crystal & symmetry & case & theory & remark & result & expt. \\
\hline
cinnabar-type HgSe & P3221 & - & r2SCAN+rVV10 & - & κ$_L$ along a at 300 K (BTE, r2SCAN) 0.58 W/m·K; κ$_L$ along b at 300 K (r2SCAN, phonon BTE) 0.58 W/m·K; c-axis κ$_{lat}$ at 300 K from first-principles Boltzmann transport (r²SCAN) 0.80 W/m·K; cutoff MFP giving half of the total lattice thermal conductivity at 300 K by the BTE with the r2SCAN meta-GGA 10.0 nm; isotope-pure κ$_{ph}$ at T = 300 K, averaged over directions (BTE, r2SCAN) 0.66 W/m·K; proportion of heat-carrying phonon scattering due to four-phonon interactions in an r2SCAN BTE calculation at 300 K 25.3 % & HgSe (F-43m): thermal conductivity = 0.01 W/(cm K) (300 K, lattice part) \\
copper titanium telluride Cu$_2$TiTe$_3$ & - & I at the Te position (ITe) (next to 3 Cu and 2 Ti) in a sheet, x_I = 8.33% & r2SCAN & - & average DOS within approximately ±0.4 eV of the Fermi level 0.444 states/eV per atom & - \\
Ba5Ag & P4/mmm & - & r2SCAN & - & cohesive energy per atom 2.25 eV/atom; density 4.01 g/cm^3 & - \\
CaZnSn & P63mc & at 1 GPa & PBEsol & - & average DOS within approximately ±0.2 eV of the Fermi level 0.120 states/eV per atom & - \\
intermetallic Fe$_3$Co$_8$Ga$_5$ & No. 166 & - & r2SCAN & - & d ln M/d ln V 0.81; hydrostatic bulk modulus 190 GPa & - \\
CsRbCdNiF$_6$ & No. 216 & FM & PBEsol & - & total magnetic moment per atom 0.2 Bohr magnetons per atom & - \\
orpiment (As$_2$S$_3$) & No. 14 & N at the S position (NS), 4e site, x = 0.39, y = 0.62, z = 0.9, in the growth limit that most favours the defect & r2SCAN+rVV10 with HSE06 band edges & - & defect formation energy at mid-gap 2.47 eV & - \\
Ca$_4$OCl$_6$ & No. 186 & - & r2SCAN & - & theoretical minimum vertical gap between the valence and conduction bands 6.14 eV & - \\
monoclinic USr$_{2}$Li$_{3}$Se$_{6}$ & C2/m & - & r2SCAN+rVV10 shifted to the HSE06 gap & - & long-wavelength refractive index 2.39; clamped-ion dielectric permittivity ε(∞) 5.72; n at 589 nm 2.65; zero-frequency electronic birefringence Δn(0) 0.007; 589 nm birefringence 0.042; lowest photon energy with direct absorption coefficient α$_{dir}$ ≥ 1 μm⁻¹ 2.46 eV & - \\
Hf2VCo3 & R-3m & - & r2SCAN & - & λ at the reflectance dip 630 nm; reflectivity at the dip wavelength 56 % & - \\
Sm3MnAlS7 & P63 & - & r2SCAN & - & constant-volume specific heat (Cv, 298 K) 0.359 J g⁻¹ K⁻¹ & - \\
Ti$_6$In$_2$CO & No. 225 & - & r2SCAN & - & d ln M/d ln V 3.66 & - \\
Cr in the Ni matrix (T = 550 K) & - & - & r2SCAN & - & GB segregation free energy -0.167 eV; segregation energy at the most favorable site -0.209 eV; lattice volume expansion per solute atom 2.39 Å³ & - \\
Pu2C3-type Y$_2$C$_3$ & - & mobile electrons & r2SCAN+SOC & The undoped crystal's own electrons and holes change the coefficient by 10 μV/K or more up to 10²¹ per cm³ at 300 K, up to 10²¹ at 600 K and up to 10²¹ at 900 K, and the second set's often at heavier doping and lower temperature too. Those values hang on the overlap, and on giving electrons and holes the same relaxation time. r2SCAN can close a real gap. HSE06 gives these bands no gap & thermoelectric power at 900 K and a carrier density of 1e+18 cm⁻³ -20 uV/K; thermoelectric power at 900 K and a carrier density of 1e+19 cm⁻³ -20 uV/K; thermoelectric power at 900 K and a carrier density of 1e+20 cm⁻³ -22 uV/K; thermoelectric power at 900 K and a carrier density of 1e+21 cm⁻³ -41 uV/K & - \\
Zn$_2$GeSiAs$_4$ & No. 82 & - & HSE06+SOC & - & intrinsic carrier density at 900 K 9.7e+15 cm^-3 & - \\
LiNpNSe & No. 166 & - & r2SCAN & - & valence-band separation E$_{v1}$ − E$_{v2}$ within the VBM spin channel 0.29 eV & - \\
ABW-type LiZnPO$_4$·H$_2$O & - & - & r2SCAN & - & average Bader volume per Li atom 3.0 Å³; average Bader volume per Zn atom 10.8 Å³; average Bader volume per H atom 2.3 Å³; average Bader volume per P atom 2.8 Å³; average Bader volume per O atom 17.1 Å³ & - \\
HfTiMoRh & F-43m & - & r2SCAN & - & average Bader volume per Hf atom 13.4 Å³; average Bader volume per Ti atom 10.1 Å³; average Bader volume per Mo atom 20.0 Å³; average Bader volume per Rh atom 21.3 Å³ & - \\
LiDyP$_4$O$_{12}$ & No. 15 & calculated at 600 K & r2SCAN & - & single-grain lattice thermal conductivity κ$_l$ (a axis, 100 nm grain) 1.6 W/m·K; intragranular κ$_{lat}$ along the b axis (grain size 100 nm) 1.7 W/m·K; lattice thermal conductivity κ$_L$ of an individual 100 nm crystallite along the c axis 1.4 W/m·K & - \\
AlPS4 & P222 & - & HSE06 & - & theoretical E$_g$ 3.7 eV & - \\
Al$_3$AsTe$_3$ & No. 8 & holes & HSE06+SOC & - & thermoelectric power at 300 K and a carrier density of 1e+18 cm⁻³ 545 uV/K; thermoelectric power at 300 K and a carrier density of 1e+19 cm⁻³ 349 uV/K; thermoelectric power at 300 K and a carrier density of 1e+20 cm⁻³ 163 uV/K; thermoelectric power at 300 K and a carrier density of 1e+21 cm⁻³ 29 uV/K & - \\
lanthanum yttrium oxide LaY$_7$O$_{12}$ & No. 24 & - & r2SCAN & - & rms vibrational amplitude of lanthanum along a single axis at T = 0 K 0.031 Å; rms vibrational amplitude of yttrium along a single axis at T = 0 K 0.034 Å; rms vibrational amplitude of oxygen along a single axis at T = 0 K 0.055 Å & - \\
AgGa5Te8 & P-42m & - & PBEsol & - & frequency of the lowest Γ-point optical mode (negative values denote imaginary frequencies) 32.56 cm⁻¹; directionally averaged lattice thermal conductivity κ$_L$ at 300 K 2.448 W/m·K; κ$_{ph}$(300 K) perpendicular to the c axis 2.979 W/m·K & AgGa5Te8 (I41/a): thermal conductivity = 0.54 W/(m K) (polycrystal, 295 K, laser flash) \\
cadmium tin copper oxide CdSnCu$_2$O$_4$ & No. 25 & - & MACE-MPA-0 (machine-learned potential) & - & frequency of the lowest Γ-point optical mode (negative values denote imaginary frequencies) 50.96 cm⁻¹ & - \\
molybdenum rhodium phosphide MoRhP & No. 62 & - & r2SCAN & - & per-atom electron population of the occupied Mo(4d) states 5.4; occupied Mo 4d band centre relative to E$_F$ -2.90 eV; per-atom electron population of the occupied Rh(4d) states 8.1; occupied Rh 4d band centre relative to E$_F$ -3.89 eV; per-atom electron population of the occupied P(3p) states 3.4; occupied P 3p band centre relative to E$_F$ -5.79 eV & - \\
calcium ruthenium niobium oxide Ca$_2$RuNbO$_7$ & No. 46 & - & r2SCAN & - & ΔE$_f$ -2.6 eV/atom & - \\
TiSi$_6$C$_7$ & No. 160 & - & PET-OMAD-S (machine-learned potential) & - & frequency of the lowest Γ-point optical mode (negative values denote imaginary frequencies) 80.32 cm⁻¹; directionally averaged lattice thermal conductivity κ$_L$ at 300 K 145.9 W/m·K; κ$_{ph}$(300 K) perpendicular to the c axis 193.8 W/m·K; lattice thermal conductivity κ$_L$ along c at 300 K 50.10 W/m·K; average κ$_L$ at 300 K (isotopically pure) 165.7 W/m·K & - \\
lanthanum hafnium selenide La$_2$HfSe$_5$ & No. 62 & - & r2SCAN & - & electron band mass 0.79 m0 & - \\
thallium barium yttrium bromide TlBaYBr$_6$ & No. 163 & - & r2SCAN+rVV10 & - & average Bader volume per Tl atom 33.7 Å³; average Bader volume per Ba atom 29.0 Å³; average Bader volume per Y atom 14.7 Å³; average Bader volume per Br atom 43.4 Å³ & - \\
ZnSnAsP & No. 160 & calculated at 300 K & r2SCAN & - & median v$_g$ (heat carriers, lowest-κ direction) 1.3 km s⁻¹; τ$_{median}$ of heat carriers along the axis of smallest κ 88 ps & - \\
intermetallic Zr$_3$NiRh$_2$Ga$_3$ & No. 189 & - & r2SCAN & - & free-carrier plasma energy without interband screening 3.31 eV; lowest bare plasma energy over all polarisations 1.73 eV; ħω of the lowest plasmon 16.29 eV; solar absorptance at zero transmittance 44 %; visible light transmission (VLT) through a 10 nm film 17 %; spectral extent of optical hyperbolicity 0.05 eV & - \\
hafnium palladium silicide Hf$_2$PdSi$_2$ & No. 71 & - & r2SCAN & - & free-carrier plasma energy without interband screening 4.52 eV; lowest bare plasma energy over all polarisations 3.79 eV; ħω of the lowest plasmon 18.65 eV; solar absorptance at zero transmittance 48 %; visible light transmission (VLT) through a 10 nm film 31 %; spectral extent of optical hyperbolicity 0.00 eV & - \\